DFT results

According to HSE06 with spin–orbit coupling, Ca2 In2 S5 (#164) has a σ/τ (undoped, 900 K) of 0.00020 ×10¹⁸ per Ω m s.
At the r2SCAN level, Cu2 La1 O2 Te2 Y1 (#99) shows an energy above the convex hull of 38 meV atom⁻¹, a cohesive energy (E_coh) of 5.30 eV/atom, a crystallographic density D_x of 6.82 g/cm^3 and a formation energy per atom including spin-orbit coupling of -2.033 eV/atom.
At the r2SCAN level, Mg2 Pt2 Zn3 (#12) shows a width of the hyperbolic region of 0.00 eV and an avg. Im ε_inter for λ from 800 to 2500 nm of 39.
According to r2SCAN, ScNi2Si (P63/mmc) has a wavelength of the reflectance dip of 400 nm and a reflectance at the dip of 37 %.
At the r²SCAN+rVV10 level, Bi2 Li3 Y1 (#164) shows a crystallographic density D_x of 6.52 g/cm^3, a decomposition energy (negative if stable) of -17 meV atom⁻¹, a cohesive energy (E_coh) of 3.19 eV/atom and a total density of states (TDOS) at E_F of 0.02 per eV per atom.
According to r2SCAN, stannite Cu2CdGeTe4 (at the lattice parameters of Cu2ZnGeTe4) has a lowest Γ-point phonon frequency excluding acoustic modes (imaginary reported as negative) of 38.42 cm-1.
According to DD-RSH-CAM, a S vacancy in stannic sulfide (SnS2) (#227) (remark: further charges may be stable) has an E(2+/0) - E_VBM of 1.85 eV and an E_CBM - E(2+/0) of 0.66 eV.
According to mTASK, CsRbScInO4 (P2/m) has a m_e* of 0.43 m₀.
At the r²SCAN+U level, Ba3Sn2VO9 (C2/m) shows an elastic tensor component C46 of 4.0 GPa.
At the r2SCAN level, Pd8CuGa2 (Immm) shows a volume-specific absorption cross-section σ_abs/V of a small sphere in H₂O (400–700 nm) of 18 μm²/μm³ and a volume-specific absorption cross-section σ_abs/V of a small sphere in H₂O (700–1350 nm) of 4.5 μm²/μm³.
At the r2SCAN level, Na1 O6 V1 W1 (#8) shows a m_e* of 9.50 m₀.
At the r2SCAN level, Re3 Ti1 V2 (#123) shows an abs(C_Q) for V of 0.535 MHz and a max. NQR freq. (V) of 0.115 MHz.
At the r2SCAN level, Co1 In1 Zr1 (#51) shows an average net Bader charge per Zr atom of 1.39 e, an average net Bader charge per Co atom of -1.05 e and an average net Bader charge per In atom of -0.34 e.
According to r2SCAN, Cu2 K2 S4 U1 (#12) has an energy above the convex hull of 0.0 meV atom⁻¹, a cohesive energy (E_coh) of 4.29 eV/atom, a crystallographic density D_x of 4.71 g/cm^3 and a formation energy per atom including spin-orbit coupling of -1.308 eV/atom.
At the r2SCAN level, La1 Re2 Si2 (#74) shows a free-carrier plasma frequency of 2.44 eV, a square root of the mean-square Fermi velocity of 3.79 ×10⁵ m/s, a ρ_0 × λ of 34.0 ×10⁻¹⁶ Ω m², a lowest Drude plasma frequency of 1.24 eV, a maximum Drude plasma frequency of 2.95 eV and a best-axis ρλ of 23.8 ×10⁻¹⁶ Ω m².
According to r2SCAN, MgCdS2 (Pna21) has a V_zz at the Mg nucleus of -0.097 ×10²¹ V/m², an asymmetry parameter η of the Mg EFG tensor of 0.92, an abs(C_Q) for Mg of 0.466 MHz, a max. NQR freq. (Mg) of 0.125 MHz, a V_zz at the Cd nucleus of 0.56 ×10²¹ V/m² and an asymmetry parameter η of the Cd EFG tensor of 0.91.
According to PBE0, K2NiF4-type calcium orthosilicate has an atomic volume of 11 Å³ per atom. When Ca2SiO4 (P21/c) is measured, the volume is 12.37 Å³/atom (diffraction).
According to HSE06, ZrTiGeS6 (P3m1) has a calculated E_g^dir of 1.409 eV.
According to SG4, ordered Rb0.5Li2.5Bi (#156) has an atomic volume of 27 Å³ per atom.
At the r²SCAN+U level, Mo1 Na3 O6 Y2 (#12) shows a m_e* of 1.50 m₀.
According to r²SCAN+rVV10 and r²SCAN, PdSnSe3 (C2/m) has a strongest infrared line wavenumber of 221 cm-1, an absolute infrared intensity of the most intense band of 237 km/mol, a summed IR intensity ΣI_IR of 448 km/mol and a maximum polar-mode LO frequency ω_LO of 261 cm-1.
According to r²SCAN+rVV10, tetragonal BaNb4O6(001) covered by tetragonal MoSi2(001) has an interfacial work of separation of 1.45 J m-2, a shortest interfacial contact distance of 2.57 Å and a Φ(film) − Φ(substrate) of 1.46 eV.
At the r2SCAN level, Ti5TaRh6 (Immm) shows a formation energy from the elements of -0.8 eV/atom.
At the r2SCAN level, potassium monouranate (K2UO4) (#139) shows an atomic volume of 18 Å³ per atom. Experiment gives it a volume of 17.62 Å³/atom (diffraction).
According to r²SCAN+rVV10, rhombohedral TlSbTe2(0001) covered by monoclinic In6S7(001) has an interfacial work of separation of 0.291 J m-2, a shortest interfacial contact distance of 3.01 Å and an interface dipole potential of 0.978 eV.
At the HSE06 level, Ag1 Al3 As2 Te2 (#115) shows a N_v*K* (electrons, HSE06) of 2.4, a m_e* (HSE06, lightest direction) of 0.28 m₀, a largest principal electron effective mass (HSE06) of 13.97 m₀, a min[E_CB2(k) − E_CB1(k)] for k near the CBM (HSE06) of 0.09 eV, an assured HSE06 conduction-band complexity factor of 2.4 and an assured HSE06 electron DOS effective mass of 0.75 m₀.
At the r2SCAN level, Ge1 O5 Zn3 (#194) shows a net magnetic moment μ of 0.0 μB/atom.
At the HSE06 level, an Al–Ga defect pair (Al(Sn)–Ga(Sn)) in cassiterite (tin(IV) oxide) shows an E(1-/2-) - E_VBM of 1.52 eV and an E_CBM - E(1-/2-) of 1.32 eV.
At the r2SCAN level, SrCaBiF2 (I4mm) shows a width of the hyperbolic region of 2.26 eV and an avg. Im ε_inter for λ from 800 to 2500 nm of 0.14.
At the r²SCAN+rVV10 level, C13H9NO2 (P21) shows a V_zz at the N nucleus of -3.87 ×10²¹ V/m², an asymmetry parameter η of the N EFG tensor of 0.16, an abs(C_Q) for N of 1.91 MHz and a max. NQR freq. (N) of 1.51 MHz.
According to r2SCAN, MgZrAu2 (P4/mmm) has a L* (CIELAB colour) of 77, an a* value of -1, a colour coordinate b* of 7 and a C* value in CIELAB color space of 7.
At the r2SCAN level, Ni5GaS (P4/mmm) shows an absorptive part of the interband relative permittivity at 0.5 eV of 63, an absorptive part of the interband relative permittivity at 0.75 eV of 54, an absorptive part of the interband relative permittivity at 1 eV of 54, an absorptive part of the interband relative permittivity at 1.25 eV of 52, an absorptive part of the interband relative permittivity at 1.5 eV of 34 and an absorptive part of the interband relative permittivity at 2 eV of 22.